First-principles data

Crystal & Space group & Case & observed & Method & Remark & Result \\
\hline
TaPd$_9$Sn$_2$ & P4/mmm & - & - & DFT (r2SCAN) & - & Re(ε) at 633 nm -3.0; ε$_2$ at 633 nm 35 \\
KSrTiF6 & Imma & - & - & r2SCAN+U & - & distance to the convex hull 68 meV atom⁻¹; density 3.23 g/cm3 \\
a-TaNbO$_x$ (Ta:Nb = 79:21) & - & - & - & r2SCAN with HSE06's shift & a learned potential made the glass & calculated optical band gap (Tauc) 4.507 eV; RI at 633 nm 2.110 \\
InN$_{1-x}$As$_x$ (x = 0.062) & P6$_3$mc & random solid solution & - & DFT (r2SCAN) & - & heat of mixing 46.9 meV atom⁻¹; alloy interaction parameter 1.599 eV per shared site; density 6.80 g/cm3; excess volume over the linear Vegard interpolation between end members -0.3 % \\
Sr$_3$Pd$_2$Zn$_3$ & Cmcm & - & - & DFT (r2SCAN) & - & mean Bader effective charge Q$_B$ of Sr 1.30 e; mean Bader effective charge Q$_B$ of Pd -1.25 e; mean Bader effective charge Q$_B$ of Zn -0.46 e \\
NiScF$_5$ & C2/c & - & - & r2SCAN+U & - & shear modulus 44.1 GPa; modulus of elasticity in tension 117 GPa; negative ratio of transverse to axial strain 0.32; density 3.69 g/cm3; hydrostatic bulk modulus 108 GPa; A^U 2.6 \\
LiCaYBr6 & P-31c & Mg on Li's site, in the growth that favours it most & - & r2SCAN+rVV10 with HSE06 band edges & further charges may be stable & formation energy at the VBM for charge state +1 -3.40 eV; formation energy at the VBM for charge state 0 0.91 eV; formation energy at the VBM for charge state -1 6.62 eV \\
PuCd$_3$ & Pm$\bar{3}$m & - & - & DFT (r2SCAN) & not the ground state; doubtful & maximum zone-centre vibrational frequency of the computational cell 114.1 cm-1 \\
monoclinic MoO2 & P21/c & - & formation enthalpy = -588.9 kJ/mol (298 K) & r2SCAN+rVV10 & - & heat of formation -2.16 eV atom⁻¹ \\
GaSbO4 & I41md & - & - & DFT (r2SCAN) & - & E(VB) − E(VB−1) 0.53 eV \\
KCoIrCl$_6$ & C2 & - & - & r2SCAN+U+rVV10 & - & distance to the convex hull 25 meV atom⁻¹; density 3.64 g/cm3; SOC-corrected formation energy -1.150 eV atom⁻¹ \\
Ga$_4$TeSe$_3$ & P6$_3$mc & uniaxial strain ∥ [1$\bar{1}$00]: +1% & - & DFT-LDA & - & average electron effective mass 0.06 m_0 \\
AgCuHgGeTe4 & I-4 & interstitial Zn & - & the study of a defect (r2SCAN, against HSE06's band edges) & - & defect formation enthalpy at mid-gap E$_F$ under the growth conditions most favourable to the defect 1.30 eV; energy to form the interstitial from its elemental reservoir at a mid-gap Fermi level 0.29 eV \\
cubic KNbO$_3$ & - & - & - & HSE06+D3 & - & calculated direct gap E$_g$^dir 3.62 eV \\
spinel ZnFe$_2$O$_4$ & - & - & volume = 10.74 Å³/atom (diffraction) & hybrid DFT (HSE06) & - & V/N 10.8 Å3/atom \\
Ag$_3$(NO$_3$)$_2$(N$_3$) & Cmc2$_1$ & holes & - & r2SCAN + spin-orbit coupling & - & thermopower S with 1e+18 carriers/cm³ at 300 K 696 μV K⁻¹; thermopower S with 1e+19 carriers/cm³ at 300 K 498 μV K⁻¹; thermopower S with 1e+20 carriers/cm³ at 300 K 303 μV K⁻¹; thermopower S with 1e+21 carriers/cm³ at 300 K 122 μV K⁻¹ \\
Rb$_2$CdPb & Cmcm & - & - & DFT (r2SCAN) & - & distance to the convex hull 0.0 meV atom⁻¹; cohesion energy 1.61 eV atom⁻¹; density 4.73 g/cm3; SOC-corrected formation energy -0.279 eV atom⁻¹ \\
FeIr$_3$ & P4/mmm & (001) plane strained biaxially by +2.25%, remaining dimensions unchanged & - & vdW-DF-C09 & - & magnetic moment 0.00 μB/atom \\
Yb$_2$Ge & Pnma & - & - & DFT (r2SCAN) & - & mean Bader effective charge Q$_B$ of Yb 1.15 e; mean Bader effective charge Q$_B$ of Ge -2.30 e \\
Hf$_3$Rh$_2$CuAl$_3$ & P$\bar{6}$2m & - & - & DFT (r2SCAN) & - & mean Bader effective charge Q$_B$ of Hf 1.59 e; mean Bader effective charge Q$_B$ of Rh -2.52 e; mean Bader effective charge Q$_B$ of Cu -2.63 e; mean Bader effective charge Q$_B$ of Al 0.97 e \\
Mo$_3$PtB$_3$ & Cmcm & - & - & DFT (r2SCAN) & - & unscreened Drude plasma energy 3.79 eV; lowest principal unscreened plasma frequency 3.44 eV; α$_s$ (opaque sample) 38 %; daylight transmission at 10 nm thickness 16 %; spectral width of the indefinite-permittivity range 0.00 eV; average interband contribution to Im(ε) in the 800–2500 nm range 52 \\
Cu$_6$ScO$_8$ & Fm$\bar{3}$m & - & - & DFT (r2SCAN) & - & shortest Cu–O distance 1.90 angstrom; shortest Sc–O distance 2.22 angstrom \\
ScBe$_2$B & Cmcm & spin-orbit: if heavy & - & r2SCAN with the coupling to phonons & - & electronic heat capacity coefficient calculated with r2SCAN, after any correction for spin-orbit interaction 4.62 mJ/(mol K²) \\
WIn$_2$OF$_5$ & I4mm & - & - & DFT (r2SCAN) & - & heat of formation -2.18 eV atom⁻¹ \\